Computed values

| formula | space group | system | functional | remark | result | expt. |
|---|---|---|---|---|---|---|
| ZnGeAsP | R3m | - | r²SCAN | - | EF-referenced center of mass of the occupied As 4s partial DOS -11.62 eV; per-atom electron population of the occupied As(4p) states 3.6; EF-referenced center of mass of the occupied As 4p partial DOS -3.88 eV; per-atom electron population of the occupied P(3p) states 4.3; EF-referenced center of mass of the occupied P 3p partial DOS -3.14 eV | - |
| MgSe | Pmmn | - | r²SCAN+rVV10 | - | shear modulus G 12.2 GPa; E 32.5 GPa; Poisson's coefficient ν 0.33; density 3.09 g/cc; bulk modulus −V(∂P/∂V) 29.3 GPa; A^U 1.4 | MgSe (Fm-3m): bulk modulus 62.8 GPa (powder, energy-dispersive X-ray diffraction under pressure); MgSe (phase not stated): density 4.21 g/cm³ |
| SSe3Zn4 | Pmmm | - | PBEsol | - | density of states within about 0.2 eV of the Fermi energy 0.313 states/eV per atom | - |
| body-centered cubic Nb(100) slab | - | Nb termination above Nb | r²SCAN | - | specific surface energy 2.43 J/m² | Nb (Im-3m): mean surface energy 2.1 J/m² (high temperature, printed temperature unit doubtful) |
| SrMgNi4 | F-43m | - | r²SCAN | - | shortest Ni–Ni distance 2.48 angstrom; shortest Mg–Ni bond length 2.94 angstrom; shortest Sr–Ni bond length 2.94 angstrom | - |
| FeNi2Se4 | C2/m | - | PBEsol | doubtful: it relaxed to a cell whose proportions differ from the given one's by over 8% | density of states within about 0.2 eV of the Fermi energy 0.765 states/eV per atom; spin polarization near EF -20.92 %; largest local magnetic moment (spin contribution) 0.657 μB | - |
| As4Cu6S12Zn3 | R3 | V_As, Wyckoff site 9b, x = 0.16, y = 0.12, z = 1.0 | r²SCAN with HSE06 band edges | - | number of unpaired electrons (q = -1) 2; number of unpaired electrons (q = -2) 1; number of unpaired electrons (q = -3) 0.00 | - |
| FeSi2 | I4/mcm | - | PBEsol | not the ground state | calculated bandgap energy 0.00 eV | FeSi2 (β, Cmce): band gap 0.85 eV (direct) |
| C5Hf4Ti | I4/m | - | r²SCAN | - | rms displacement of Hf along c at 298 K 0.046 angstrom; rms vibrational amplitude of hafnium in a direction perpendicular to c at 298 K 0.046 angstrom; rms displacement of Ti along c at 298 K 0.060 angstrom; rms vibrational amplitude of titanium in a direction perpendicular to c at 298 K 0.056 angstrom; rms displacement of C along c at 298 K 0.059 angstrom; rms vibrational amplitude of carbon in a direction perpendicular to c at 298 K 0.058 angstrom | - |
| orthorhombic V3B4 (112)/trigonal CaMg2Bi2 (0001) stack | - | - | r²SCAN+rVV10 | - | minimum distance across the interface d_min 2.24 angstrom | - |
| Au2K2S4Sn | P-1 | - | r²SCAN+rVV10 and r²SCAN | - | band center of the strongest IR absorption 323 cm^-1; absolute infrared intensity of the most intense band 372 km/mol; total infrared intensity 1328 km/mol; highest polar LO phonon frequency 372 cm^-1 | - |
| KRbSe | F-43m | - | rSCAN | doubtful | harmonic mean of the directional hole effective masses 2.822 mₑ | - |
| Ag2Ga2S3Te | C2 | F_Te | HSE06 | - | (+1/-1) thermodynamic transition level above the valence band edge 1.53 eV; (+1/-1) thermodynamic transition level below the conduction band edge 0.38 eV | - |
| La2MgZrO6 | P21/c | - | r²SCAN | - | ε∞ 4.39; ε0 − ε∞ 23.3; optical refractive index 2.09; optical birefringence 0.045; reflectance R (hν < Eg) 0.125; electronic polarizability volume 16.8 Å³ per formula unit | - |
| Ga2In2S3Se | Cm | 2D sheet, 2-layer stack | SCAN | doubtful | conduction band minimum below the vacuum level 4.41 eV | - |
| Mg2O7PV | Cm | - | r²SCAN | - | total (electronic + ionic) dielectric constant 9.9 | - |